Calculated properties

trigonal Ba₃BiSn₂O₉ in No. 164 by r²SCAN -> real dielectric function ε1(633 nm) 4.5, imaginary dielectric function ε2(633 nm) 0.12
ErSb in Pm-3m by r²SCAN+rVV10 (remark: elastically unstable) -> second-order elastic constant C11 91.5 GPa, second-order elastic constant C12 64.6 GPa, second-order elastic constant C44 -38.7 GPa
NbCl5 in P21/c by HSE -> calculated energy band gap 3.44 eV; vs experiment: NbCl5 (C2/m): band gap 2.7 eV
cubic BaPdF₆ in No. 225 by evGW0@PBEsol -> calculated energy band gap 6.82 eV
tetragonal MnAl₂Te₄ in No. 121 by r²SCAN+rVV10 -> rms atomic displacement of manganese per Cartesian direction at 0 K 0.052 angstrom, rms atomic displacement of aluminum per Cartesian direction at 0 K 0.055 angstrom, rms atomic displacement of tellurium per Cartesian direction at 0 K 0.042 angstrom
tetragonal HfPt₂Au in No. 123 by r²SCAN -> absorption cross section per unit volume of a small sphere in water from 400 to 700 nm 10 μm²/μm³, absorption cross section per unit volume of a small sphere in water from 700 to 1350 nm 5.4 μm²/μm³
hexagonal BaIrO₃ in No. 186 by r²SCAN -> net spin moment 0.00 μB/atom; vs experiment: BaIrO3 (9-layer polytype, C2/m): saturation moment per atom 0.006 μB (5 K, magnetisation)
LaScP₂, (112̄0)-oriented film, ~12 Å thick, indexed on the ordered crystal's axes, outermost La replaced by Y by HSE -> density of electronic states g(E) within roughly 0.2 eV on either side of the Fermi level 0.108 states/eV per atom
orthorhombic Si₂(CN₂)N₂ in No. 41, titanium interstitial (Tiᵢ), at the chemical potentials of the host's decomposition phases by r²SCAN with HSE06 band edges -> defect formation energy of the +4 charge state for EF at the valence band edge -0.16 eV, defect formation energy of the +2 charge state for EF at the valence band edge -0.05 eV, defect formation energy of the +1 charge state for EF at the valence band edge 1.98 eV, defect formation energy of the 0 charge state for EF at the valence band edge 4.66 eV, defect formation energy of the -1 charge state for EF at the valence band edge 8.40 eV
tetragonal Fe₂Pt₃Cu in No. 123 by r²SCAN -> net spin moment 1.23 μB/atom
monoclinic GdCuS₂ in No. 14 by r²SCAN -> phonon free energy at 50 K 32 meV per atom, phonon free energy at 100 K 28 meV per atom, phonon free energy at 200 K 9 meV per atom, phonon free energy at 298 K -20 meV per atom, phonon free energy at 600 K -153 meV per atom, phonon free energy at 1000 K -389 meV per atom
orthorhombic BeSiN2 in Pna21, Be 1s core level, reference: beryllium, in space group 194 by r²SCAN -> binding energy relative to the valence band maximum 110.40 eV, BE shift -1.40 eV, initial-state CLS -3.13 eV, core-level shift due to final-state effects 1.73 eV
TlCr(PO4)2 in R-3 by r²SCAN+U -> heat of formation -2.05 eV/atom
monoclinic CrMnAl₂₄ in No. 12 by r²SCAN -> net spin moment 0.00 μB/atom
type-B NiSi₂ contact on Si(111), NiSi₂(111)∥Si(111), with As dopant atoms on interfacial Si sites, incorporated dose: 1.95x10^14 at/cm2 by r²SCAN (remark: an idealized interface; this method failed its lab check) -> energy for Si-site substitution in the NiSi₂ interior with respect to the main interfacial site 0.98 eV
monoclinic TaMo₂S₄ in No. 12 by LDA (remark: doubtful: it includes the strain energy of another functional's geometry) -> heat of formation -0.96 eV/atom
orthorhombic ZrRuAl in No. 62 by r²SCAN -> ε2 at 0.5 eV excluding the intraband (Drude) term 63, ε2 at 0.75 eV excluding the intraband (Drude) term 59, ε2 at 1 eV excluding the intraband (Drude) term 41, ε2 at 1.25 eV excluding the intraband (Drude) term 36, ε2 at 1.5 eV excluding the intraband (Drude) term 31, ε2 at 2 eV excluding the intraband (Drude) term 23
monoclinic ordered FrTlI₁.₅Br₀.₅ in No. 6, -1% [001] uniaxial strain by r²SCAN -> cell volume per atom 50.2 A^3/atom
monoclinic Na₂TeO₃ in No. 14 by HSE -> calculated minimum direct band gap 4.47 eV, calculated Eg (with SOC) 4.39 eV, calculated min. direct gap (incl. SOC) 4.44 eV
SiO2 in Cmcm by r²SCAN -> energy separation between the two highest valence bands 0.09 eV
double perovskite Sr₂NdBiO₆ by r²SCAN -> EFG tensor eigenvalue Vzz for Sr -5.52 ×10²¹ V/m², Sr-site field-gradient asymmetry parameter 0.27, magnitude of e²qQ/h at the Sr site 40.7 MHz, highest pure quadrupole resonance frequency of strontium 6.75 MHz, EFG tensor eigenvalue Vzz for Bi 4.26 ×10²¹ V/m², Bi-site field-gradient asymmetry parameter 0.78
cubic Li₃Zn in No. 225 by r²SCAN+rVV10 -> net spin moment 0.00 μB/atom
monoclinic MgSb₂Se₄ in No. 12, for T = 600 K by r²SCAN+rVV10 -> 50% quantile of the κL-weighted phonon frequency distribution for a 100 nm grain size 35 1/cm, 90% quantile of the κL-weighted phonon frequency distribution for a 100 nm grain size 113 1/cm
monoclinic Ba₂Au₃Sn₅ in No. 15 by r²SCAN -> DOS at the Fermi level (SOC included) 0.27 per eV per atom
cubic Y₂GeSe₄ in No. 227 by r²SCAN+rVV10 -> maximum phonon frequency 232 1/cm, highest zone-center longitudinal optical phonon frequency 232 1/cm, average phonon frequency ⟨ω⟩ 130 1/cm, ΘD from the first moment of the phonon DOS 249 K, largest gap in the vibrational density of states (VDOS) 0 1/cm, zero-point energy correction 24.1 meV per atom
perovskite KCoF₃ in No. 221 by r²SCAN+U -> mean Co spin magnetic moment including the spin polarization it induces 3 Bohr magnetons
hexagonal Y₃IrPtIn₃ in No. 174 by r²SCAN -> intensity reflection coefficient at 450 nm 50 %, intensity reflection coefficient at 550 nm 54 %, intensity reflection coefficient at 633 nm 56 %, intensity reflection coefficient at 650 nm 57 %
V4Mo5 in C2/m by r²SCAN -> hyperbolic window width 0.00 eV, mean ε2 over 800–2500 nm (interband only, no Drude term) 55
Na3MnCr3O8 in R-3m by r²SCAN+U shifted to the HSE06 gap -> photon energy at which the direct absorption coefficient reaches 1 μm⁻¹ 3.22 eV, calculated energy difference ΔE (absorption onset minus band gap) 0.06 eV, photon energy at which the direct absorption coefficient reaches 10 μm⁻¹ 3.60 eV, α_direct at λ = 589 nm 0.00 per μm, ideal solar conversion efficiency of a 0.5 micron thick PV cell without phonon-assisted absorption 2.6 %
tetragonal HfScInAl in No. 139 by r²SCAN -> lowest optical-branch frequency at the BZ center (negative for an imaginary mode) 99.97 1/cm
tetragonal Tl₄HgBr₆ in No. 128 by r²SCAN+rVV10 -> energy separation between the two highest valence bands 0.07 eV
monoclinic Ni₄NbWAl₆ in No. 12 by GGA-PBEsol -> lowest optical-branch frequency at the BZ center (negative for an imaginary mode) 51.00 1/cm